Calculated properties

* LiBiOSe (#129), -0.75% biaxial strain in the (001) plane: MS1 calculated smallest direct gap 1.742 eV
* Si5C (I-4m2), on the lattice of Ge5C: HSE06 (remark: doubtful) calculated smallest direct gap 0.304 eV
* MgHgTe2 (P3m1), (11-20) surface, 6.9 Å film: TM calculated smallest direct gap 1.871 eV
* KSnGaF6 (P312): DD-RSH-CAM calculated smallest direct gap 7.469 eV
* ordered Zr0.5Ti0.5S3 (#6), +3.6% shear strain between [010] and [001]: r²SCAN+D3(BJ)-ATM calculated smallest direct gap 0.893 eV
* ordered Mg0.5Zn0.5Se (#160): HSE06 calculated smallest direct gap 2.686 eV, hole mass (harmonic mean over directions) 0.420 m_e
* C14H18Au2Cl4N2 (#12), -0.75% biaxial strain in the (001) plane: DD-RSH-CAM calculated smallest direct gap 4.070 eV
* Sn6H18F2N2Pd (C2/m), at 1.5 GPa: HSE06 calculated smallest direct gap 3.321 eV
* c-BN, +1.5% shear strain between [110] and [001]: HSE06 calculated smallest direct gap 10.26 eV; vs experimental value: BN (hexagonal (layered), P63/mmc): smallest direct gap 6.42 eV (film, 300 K, photocurrent excitation spectroscopy)
* Al2Tl2SSe3 (#156), -3% biaxial strain in the (0001) plane: GW (G₀W₀@HSE06) calculated smallest direct gap 1.594 eV
* ordered In0.25Al0.75Sb (#25): vdW-DF2 (remark: doubtful: the gap is so narrow that the bands may be crossed or inverted) calculated smallest direct gap 0.057 eV
* anti-Ruddlesden–Popper Ca4As2O (#139): GGA-PBEsol calculated smallest direct gap 1.334 eV
* BaMgOS (P63mc): GGA-PBEsol calculated smallest direct gap 3.543 eV
* 8H-ZnS, -2.4% biaxial strain in the (10-10) plane: HSE06 calculated smallest direct gap 3.356 eV, energy relative to the unstrained cell 9.901 meV/atom, mean in-plane stress, positive in tension -3.351 GPa; vs experimental value: unstrained ZnS (8H, P63mc): band gap 3.83 eV
* InGa3BP5 (R3m), (11-20) surface, 3.8 Å film: HISS calculated smallest direct gap 2.651 eV
* C10H8N2S2 (#14), at 1.5 GPa: HSE06+D3 calculated smallest direct gap 3.851 eV, hole mass (harmonic mean over directions) 1.104 m_e
* Rb2Na2STe (#99): HSE06 calculated smallest direct gap 2.805 eV
* PbN3Br (#11), on the lattice of PbN3Cl: r²SCANh calculated smallest direct gap 3.867 eV, median energy of the optical transitions 6.317 eV
* Ca2UAs2O10 (#12): r²SCAN+D3(BJ) calculated smallest direct gap 2.350 eV
* SrCdSSe (R3m): GGA-PBEsol calculated smallest direct gap 1.702 eV
* Cu2HfS3 (#11): r²SCAN+D3(BJ)-ATM calculated smallest direct gap 0.793 eV
* PtS2 (#166): evGW0@r²SCAN calculated smallest direct gap 1.613 eV
* Ag2CdSiSe4 (I-42m), -0.5% uniaxial strain along [001]: GGA-PBEsol calculated smallest direct gap 0.322 eV
* (11-20) LiInSe2 surface (#166), 11.7 Å film: HISS calculated smallest direct gap 2.489 eV; vs experimental value: bulk LiInSe2 (orthorhombic, Pna21): band gap 2.86 eV (direct)